First-principles data

According to evGW0 from r²SCAN, GaAl2N3 [Cmc2_1] has a minimum direct band gap (evGW0) of 5.55 eV. Experimentally, GaAl2N3 (alloy, P63mc) has a band gap of 4.87 eV (film, optical transmittance and reflectance).